DFT results

| Formula | Symmetry | System | expt. | Theory | Result |
|---|---|---|---|---|---|
| MnSbTi | P4/nmm, tetragonal | +3.38% [001]/[100] shear strain | - | PBEsol+DMFT | γel 5.283 mJ/(mol K²) |
| Ta4CSe5 | C2/m | - | - | DFT-r2SCAN | E above hull 22 meV/atom; cohesive energy Ec 6.08 eV per atom; total density of states (TDOS) at EF 0.21 per eV per atom; Sommerfeld constant without mass enhancement 4.8 mJ/(mol K²); mass density 9.69 g/cc; ΔHf (incl. SOC) -0.870 eV per atom |
| AsCaPt | P-6m2, hexagonal | - | AsCaPt (I41md): Sommerfeld coefficient = 3.99 mJ/(mol K²) (from the normal-state heat capacity, on a polycrystal and a single crystal) | DFT-r2SCAN | E above hull 19 meV/atom; cohesive energy Ec 4.68 eV per atom; total density of states (TDOS) at EF 0.52 per eV per atom; Sommerfeld constant without mass enhancement 3.72 mJ/(mol K²); mass density 8.03 g/cc; ΔHf (incl. SOC) -1.115 eV per atom |
| Ag7SbTe6 | R3, rhombohedral | - | - | r2SCAN+rVV10 | E above hull 59 meV/atom; cohesive energy Ec 2.88 eV per atom; total density of states (TDOS) at EF 0.52 per eV per atom; Sommerfeld constant without mass enhancement 17.2 mJ/(mol K²); mass density 7.45 g/cc; ΔHf (incl. SOC) -0.024 eV per atom |